{"compound": "hafnium germanate (HfGeO₄)", "space_group": "Cmmm", "system": "+3% biaxial strain in the (001) plane, other dimensions held", "method": "WC", "calculated lowest direct bandgap [eV]": 1.377}
{"compound": "AuIrS₂", "space_group": "R3̄m", "method": "optB88-vdW", "wavenumber of the lowest-lying optical phonon at the Brillouin zone centre (negative if imaginary) [cm⁻¹]": 72.01}
{"compound": "(1 0 0) Ba₃Sb₂O surface", "space_group": "Pbam", "system": "outermost layer O, subsurface Ba, from the bulk band edges", "method": "r2SCAN+rVV10", "surface ionization potential (IP) [eV]": 1.9}
{"compound": "Sr4SbAs", "space_group": "P4/mmm", "method": "r2SCAN+rVV10", "electronic DOS at the Fermi energy [per eV per atom]": 0.44}
{"compound": "alpha-VO(TeO₃)", "method": "r2SCAN+U", "convex hull distance ΔE_hull [meV per atom]": 0.0, "crystallographic density D_x [g cm⁻³]": 5.23, "ΔE_f with SOC [eV/atom]": -1.829}
{"compound": "GaAlPAs", "space_group": "Pmm2", "system": "-1% biaxial strain in the (001) plane", "method": "GGA-PBEsol", "total (electronic + ionic) dielectric constant": 12}
{"compound": "Ag₂InAlSe₄", "space_group": "I4̄", "method": "r²SCAN", "ion-clamped dielectric constant (r²SCAN)": 6.97}
{"compound": "LaCoAl₄", "space_group": "Pmma", "method": "r²SCAN", "rms displacement of La along the a axis at 298 K [Å]": 0.089, "square root of the b-axis mean-square displacement of La at 298 K [Å]": 0.072, "u_rms,∥c(La, 298 K) [Å]": 0.072, "rms displacement of Co along the a axis at 298 K [Å]": 0.067, "square root of the b-axis mean-square displacement of Co at 298 K [Å]": 0.064, "u_rms,∥c(Co, 298 K) [Å]": 0.077}
{"compound": "BaSrMgSbP", "space_group": "Cmc2₁", "system": "at 300 K", "method": "r2SCAN+rVV10", "median group velocity of heat-carrying phonons along the direction of lowest thermal conductivity [km s⁻¹]": 1.5, "median heat-carrier lifetime in the least thermally conductive direction [ps]": 23}
{"compound": "Cu(NH3)2Br", "space_group": "C2/c", "system": "holes", "method": "r2SCAN + spin-orbit coupling", "300 K Seebeck coefficient when doped to 1e+18 carriers per cubic centimeter [μV K⁻¹]": 619, "300 K Seebeck coefficient when doped to 1e+19 carriers per cubic centimeter [μV K⁻¹]": 421, "300 K Seebeck coefficient when doped to 1e+20 carriers per cubic centimeter [μV K⁻¹]": 224, "300 K Seebeck coefficient when doped to 1e+21 carriers per cubic centimeter [μV K⁻¹]": 66}
{"compound": "YCuZnAs₂", "space_group": "P3m1", "method": "r²SCAN", "Pugh's ratio B/G": 2.43, "longitudinal speed of sound [km s⁻¹]": 4.63, "transverse speed of sound [km s⁻¹]": 2.38, "average elastic wave velocity v_m [km s⁻¹]": 2.67, "θ_Debye [K]": 295, "minimum lattice thermal conductivity κ_min [W/(m K)]": 0.72}
{"compound": "CuCrSbO₆", "space_group": "P4₂nm", "method": "r2SCAN+U shifted to the HSE06 gap", "ordinary refractive index at 589 nm": 3.05, "refractive index at 589 nm for light polarized along c": 3.27}
{"compound": "Ca₃SiO", "space_group": "Pnma", "system": "-2.25% uniaxial strain along [100]", "method": "PBE0", "calculated lowest direct bandgap [eV]": 1.159, "experiment": "unstrained Ca3SiO (Pnma): band gap 0.87 eV (powder, diffuse reflectance)"}
{"compound": "wolframite-type MgWO4", "space_group": "P2/c", "system": "+1.5% uniaxial strain along [100], other dimensions held", "method": "GGA-PBEsol", "⟨d_NN⟩ [Å]": 1.887, "shortest W–neighbor distance in the first coordination shell [Å]": 1.807, "d_max from W to its first coordination shell [Å]": 2.128}
{"compound": "chromic anhydride (CrO₃)", "space_group": "P2₁/c", "method": "r2SCAN+rVV10", "average Cr vibrational frequency ω_av [cm⁻¹]": 414, "average O vibrational frequency ω_av [cm⁻¹]": 444}
{"compound": "magnesium indium selenide (MgIn₂Se₄)", "space_group": "I4̄2m", "method": "r2SCAN+rVV10", "convex hull distance ΔE_hull [meV per atom]": 13, "atomization energy per atom [eV/atom]": 3.46, "crystallographic density D_x [g cm⁻³]": 4.82}
{"compound": "Sr₆SeS₅", "space_group": "C2/m", "system": "v_S defect, site 4g at 0 0.33 0", "method": "DD-RSH-CAM", "remark": "further charges may be stable", "charge-state transition level (+1/+2) referenced to the VBM [eV]": 2.19, "charge-state transition level (+1/+2) under the CBM [eV]": 1.96, "charge-state transition level (0/+1) referenced to the VBM [eV]": 3.36, "donor ionization energy (0/+1) [eV]": 0.79}
{"compound": "Fe2O(AsF6)4", "space_group": "Pmc21", "method": "r2SCAN+U+rVV10", "crystallographic density D_x [g cm⁻³]": 3.40, "signed distance to the hull of all other phases (positive above) [meV per atom]": 49}
{"compound": "CsRbMnCl₄", "space_group": "P2₁/m", "method": "HSE", "max abs(m) in Mn atomic spheres [μB]": 4.29}
{"compound": "YMgZn", "space_group": "P6̄2m", "method": "r²SCAN", "interband ε_2 at 0.5 eV": 47, "interband ε_2 at 0.75 eV": 41, "interband ε_2 at 1 eV": 33, "interband ε_2 at 1.25 eV": 32, "interband ε_2 at 1.5 eV": 29, "interband ε_2 at 2 eV": 16}
{"compound": "RhSbSe₄", "space_group": "C2/m", "method": "r2SCAN+rVV10", "slope of E_g versus pressure [meV/GPa]": -145, "calculated V(dE_g/dV) [eV]": 4.54, "calculated direct band gap deformation potential ∂E_g,dir/∂ln V [eV]": 2.93, "bulk modulus B [GPa]": 31.2}
{"compound": "LiCN₅H₂", "space_group": "P2₁/c", "method": "r2SCAN+rVV10", "compression modulus [GPa]": 30}
{"compound": "(112̄0) BaInTeO₆ surface", "space_group": "P312", "system": "10.9 Å film", "method": "GGA-PBEsol", "surface formation energy [J/m^2]": 0.9}
{"compound": "La₂Be₂GeSi", "space_group": "Imm2", "method": "r²SCAN", "remark": "the magnetic order is undecided", "site magnetic moment (max.) [μB]": 0.16, "J_s [T]": 0.13, "abs((N_↑ − N_↓)/(N_↑ + N_↓)) at E_F [%]": 44}